Q: What does r²SCAN give for Sc8O3N5 (R-3m)?
A: The volume is 11 Å³ per atom.

Task: estimate the r²SCAN result for LaAgAu4Ga2 (R-3m).
Answer: volume 20 Å³ per atom

Task: estimate the r2SCAN+U result for Ac2NpO6 (Pnnm).
Answer: volume 20 Å³ per atom

Task: estimate the GGA-PBEsol result for Ba2Ni3PdP8 (P-4m2).
Answer: volume 18 Å³ per atom

Task: estimate the r²SCAN result for V3CoIr2 (C2/m).
Answer: volume 13 Å³ per atom

Task: estimate the r²SCAN result for BaCuGaP2 (Pmc2_1).
Answer: volume 20 Å³ per atom

Q: What does HSE06 give for TiNbPd14 (Cmmm)?
A: The volume is 15 Å³ per atom.

Q: What does PET-OMat-S+D3(BJ) (machine-learned potential) give for Ga2O3 (gallia) (Pnma)?
A: The volume is 12 Å³ per atom.
In the lab, Ga2O3 (C2/m) shows a volume of 10.44 Å³/atom (273 K, diffraction).

Q: What does r²SCAN give for NaK2Br3 (I4/mmm)?
A: The volume is 33 Å³ per atom.

Q: What does HSE12s+SOC give for Zr2AgAs4 (P-4m2)?
A: The volume is 20 Å³ per atom.

Task: estimate the r²SCAN result for HfTi3Bi2 (C2/m).
Answer: volume 23 Å³ per atom

Task: estimate the GGA-PBEsol result for BaMgZrSe4 (P4/nbm).
Answer: volume 31 Å³ per atom

Task: estimate the r²SCAN result for CaFeAl4 (Pmma).
Answer: volume 18 Å³ per atom

Task: estimate the SG4 result for MgIrLi2 (I4/mmm).
Answer: volume 14 Å³ per atom

Task: estimate the r²SCAN result for Sr2ZnSnS5 (Cmc2_1).
Answer: volume 23 Å³ per atom

Task: estimate the LDA result for HfVS2Se2 (P-3m1).
Answer: volume 19 Å³ per atom

Q: What does PET-OMat-S (machine-learned potential) give for Tl3GaAlSb5 (Imm2)?
A: The volume is 35 Å³ per atom.

Q: What does r²SCAN give for Rb6PbF12 (R-3)?
A: The volume is 22 Å³ per atom.

Task: estimate the r²SCAN result for Eu2TiSbO7 (Ima2).
Answer: volume 13 Å³ per atom

Q: What does r2SCAN+rVV10 give for PuP2O6F2 (C2/m)?
A: The volume is 14 Å³ per atom.

Task: estimate the GGA-PBEsol result for In3GaSb4 (P4/mmm).
Answer: volume 26 Å³ per atom

Task: estimate the GGA-PBEsol result for CSi3 (Pmmn).
Answer: volume 15 Å³ per atom

Q: What does r²SCAN give for Ca11Si4O18S (I4/mmm)?
A: The volume is 14 Å³ per atom.
In experiments on Ca11Si4O18S (I-4m2), the volume is 14.18 Å³/atom (diffraction).

Q: What does HSE06 give for NaUN4 (R-3m)?
A: The volume is 13 Å³ per atom.